PET-OMat-S (machine-learned potential) predicts that VRu3 (Pm-3m, No. 221) has a GH of 121.4 GPa, a polycrystalline Young's modulus (Hill) of 315.0 GPa, a single-crystal elastic constant C11 of 356.6 GPa, a single-crystal elastic constant C12 of 210.6 GPa, a single-crystal elastic constant C44 of 170.6 GPa and a Poisson's ratio (Hill) of 0.297.

In experiments on Ti3AlC2 (P63/mmc), the density is 4.2 g/cm³ (312 MAX phase). r2SCAN meta-GGA gives Ti3AlC2 MAX phase a ρ of 4.25 g/cc, an E_compound − E_competing phases of -9 meV/atom, a crystal binding energy relative to isolated atoms of 6.36 eV atom⁻¹ and a total DOS at the Fermi energy of 0.28 per eV per atom.

r2SCAN+rVV10 predicts that La3YO (Pm-3m, No. 221) (remark: metallic, and in good metals electrons carry most of the heat) has an electronic thermal conductivity at 300 K from the Wiedemann–Franz law (r2SCAN) of 20 W/m-K, a bulk/shear modulus ratio of 1.83, a longitudinal sound velocity vL of 3.88 km/s, a shear-wave speed cs of 2.18 km/s, an average elastic wave velocity vm of 2.43 km/s, a Debye temperature θD of 240 K and a minimum lattice thermal conductivity of 0.50 W/m-K.

r2SCAN meta-GGA gives Cr2S3 (R-3c) an average Bader charge of Cr of 1.41 e and an average Bader charge of S of -0.94 e.

GW (G0W0 from r2SCAN) gives Ca2MgS3 (Immm, No. 71) a calculated electronic band gap of 4.55 eV.

r2SCAN meta-GGA predicts that Sr2Bi2O2S3 (C2/m, No. 12) (evaluated at temperature T = 300 K) has a median vg (heat carriers, lowest-κ direction) of 1.2 km/s and a median lifetime of heat-carrying phonons along the direction of lowest thermal conductivity of 8.9 ps.

Experimentally, MoSe2 (P63/mmc) has a bulk modulus of 45.7 GPa (2H, high-pressure X-ray diffraction). r2SCAN+rVV10 gives 2H-MoSe2 a first-order pressure coefficient of the electronic gap of -108 meV/GPa, a calculated volumetric deformation potential of the energy gap of 3.62 eV, a calculated dE_g^dir/d ln V of -0.50 eV and a bulk modulus −V(∂P/∂V) of 33.6 GPa.

HSE06 hybrid DFT predicts that KVI4 (P-1, No. 2) has a calculated lowest direct bandgap of 1.64 eV and a calculated band gap with SOC of 1.22 eV.

r2SCAN meta-GGA gives Ti3Rh6Al (P2_1/m, No. 11) an atomic volume of 14.2 A^3/atom.

r2SCAN meta-GGA gives HfZrCu2SnSiP2 (Pmm2, No. 25) (1/1 superlattice) a mean separation ⟨d⟩ between zirconium and its 12 closest neighbors of 2.938 Å.

r2SCAN meta-GGA predicts that the (10-10) facet of Cu2Si (P-62m, No. 189) has a vacuum work function of 4.77 eV.

r2SCAN + SOC predicts that electrons in BaMgF4 (Cmc2_1, No. 36) has a 300 K Seebeck coefficient when doped to 1e+18 carriers per cubic centimeter of -414 μV K⁻¹, a 300 K Seebeck coefficient when doped to 1e+19 carriers per cubic centimeter of -223 μV K⁻¹ and a 300 K Seebeck coefficient when doped to 1e+20 carriers per cubic centimeter of -74 μV K⁻¹.